First-principles data

Q: What does r2SCAN meta-GGA give for KGd2CuMo4O16 [C2/c]?
A: The density is 5.42 g/cm³, the energy above competing phases is -2 meV/atom and the cohesive energy is 5.84 eV/atom.

Task: estimate the DD-RSH-CAM with spin-orbit coupling result for MgIn2Se4 [R-3m].
Answer: calculated band gap 1.59 eV

Task: estimate the DFT (PBE) result for potassium nickel chromium fluoride (KNiCrF6) [No. 216].
Answer: calculated band gap 0.85 eV

Task: estimate the r2SCAN, from the Fermi surface result for Hf2CS MAX phase [P63/mmc].
Answer: mean plasma frequency 3.41 eV

Q: What does DFT-LDA give for hcp Ru [No. 194] (pressure: 9 GPa)?
A: The volume is 12.7 Å³/atom.
Measurements on Ru (P63/mmc) at ambient pressure find a volume of 13.57 Å³/atom (diffraction).

Task: estimate the linear response in PBEsol result for YbBi2 [Cmcm].
Answer: electron-phonon coupling λ 0.31
Experimentally, it has an electron–phonon coupling constant of 0.5 (by McMillan's formula, from Tc and Debye temperature).

Q: What does RPBE give for Fe3As2P4 [No. 58] (compare: mixture)?
A: The volume in RPBE is 13.81 Å³ per atom and the formation energy in RPBE is -0.341 eV per atom.

Task: estimate the r2SCAN meta-GGA result for Mn2RuPd7Pt2 intermetallic [No. 65].
Answer: density 12.49 g/cm³, energy above competing phases 54 meV/atom, cohesive energy 4.64 eV/atom and states at Fermi level 0.62 per eV per atom

Q: What does DFT (PBE) give for zinc-blende GaAs [No. 216] (under biaxial strain of -1.5% in the (111) plane)?
A: The volume is 23.4 Å³/atom.
Experiment gives unstrained GaAs (F-43m) a volume of 22.59 Å³/atom (diffraction).

Task: estimate the r2SCAN meta-GGA result for Hf2FeBe3 intermetallic [No. 194].
Answer: density 9.29 g/cm³, energy above competing phases 98 meV/atom, cohesive energy 4.91 eV/atom and states at Fermi level 0.65 per eV per atom

Task: estimate the r2SCAN meta-GGA result for ε-Ti2N [P42/mnm].
Answer: density of states within about 0.2 eV of the Fermi level 0.456 states/eV per atom

Q: What does r2SCAN+D4 give for Ge(NH3)Br2 [P21/m]?
A: The volume is 18.4 Å³/atom.

Q: What does r2SCAN+rVV10 give for HgSiN2 [No. 33] (pressure: 2.5 GPa)?
A: The calculated band gap is 0.84 eV.

Task: estimate the r2SCAN meta-GGA result for manganese beryllium silicide (MnBeSi) [No. 11].
Answer: density 4.77 g/cm³, energy above competing phases 231 meV/atom, cohesive energy 3.94 eV/atom and states at Fermi level 0.38 per eV per atom

Q: What does PET-OMat-S (machine-learned potential) give for KAsS2 [No. 166]?
A: The formation energy is -0.54 eV/atom.

Q: What does HSE06@PBE give for bismuth sulfide (Bi2S3) [No. 166]?
A: The calculated smallest direct gap is 1.271 eV.
As measured, Bi2S3 (Pnma) has a smallest direct gap of 1.7 eV (electrodeposited film).

Q: What does r2SCAN meta-GGA give for calcium scandium iron silicide (Ca2ScFe2Si3) [No. 63]?
A: The largest atomic moment is 2.43 μB, the magnetisation is 0.00 T, the size of the spin polarisation at Fermi level is 0.0 % and the lead of parallel spins over the best other order is -110 meV per magnetic atom.

Q: What does r2SCAN meta-GGA give for HfNF [Pmmn]?
A: The electronic permittivity is 5.09.

Q: What does HSE06 hybrid DFT give for potassium beryllium arsenide (KBeAs) [No. 63]?
A: The net magnetic moment is 0.00 μB/atom.

Task: estimate the HSE06 hybrid DFT result for ordered Sn0.5Si0.5O2 [No. 65] (cell parameters taken from GeSiO4).
Answer: calculated smallest direct gap 6.357 eV

Task: estimate the DD-RSH-CAM with spin-orbit coupling result for BaGaSiH [P-3m1].
Answer: calculated band gap 0.12 eV

Q: What does r2SCAN meta-GGA give for yttrium rhodium boride (YRh3B2) [No. 191]?
A: The highest vibration at Γ, without the longitudinal shift is 588 cm⁻¹, the lowest optical vibration is 97 cm⁻¹ and the frequency of Y in step with its own copies is 116 cm⁻¹.

Q: What does DFT (PBEsol) give for potassium sulfide (K2S) [No. 225] (pressure: 3 GPa)?
A: The lowest optical phonon at the zone centre (negative if imaginary) is 149.4 cm⁻¹, the mean lattice thermal conductivity at 300 K is 7.135 W/(m K) and the mean lattice thermal conductivity at 300 K with a single isotope of each element is 7.194 W/(m K).

Task: estimate the DFT (PBE) result for pyrochlore La2Ti2O7.
Answer: calculated widest gap near the Fermi level 2.835 eV and calculated gap between filled and empty levels 2.835 eV
In the lab, La2Ti2O7 (P21) shows an optical gap of 4.0 eV.

Task: estimate the r2SCAN meta-GGA result for A-site-ordered perovskite YMn3Al4O12.
Answer: calculated least direct gap 2.89 eV

Q: What does DFT (PBEsol) give for scandium indium aluminum nitride (ScInAlN3) [No. 156]?
A: The calculated smallest direct gap is 2.224 eV.

Task: estimate the r2SCAN+rVV10 result for Sr8H8I5Br3 [No. 99].
Answer: net magnetic moment 0.00 μB/atom

Task: estimate the rev-vdW-DF2 result for a sheet of Sn2SSe [P21/m] (2 layers).
Answer: cleavage energy 0.48 J/m2

Q: What does r2SCAN meta-GGA give for LiCu3O4 [Cmmm]?
A: The density is 5.57 g/cm³, the energy above competing phases is 82 meV/atom and the cohesive energy is 4.02 eV/atom.

Q: What does r2SCAN meta-GGA give for molybdenum boride (MoB) [No. 63] (cell parameters taken from NbB) (remark: without LO-TO splitting)?
A: The highest zone-center phonon frequency is 596 cm-1.

Q: What does DFT (PBEsol) give for face-centered tetragonal In?
A: The resistivity times mean free path, ρλ (in the basal plane) is 6.737 10⁻¹⁶ Ω m² and the resistivity times mean free path, ρλ (along c) is 7.503 10⁻¹⁶ Ω m².

Task: estimate the DFT-LDA result for lanthanum telluride (LaTe) [No. 194] (remark: doubtful).
Answer: density of states within about 0.2 eV of the Fermi level 0.682 states/eV per atom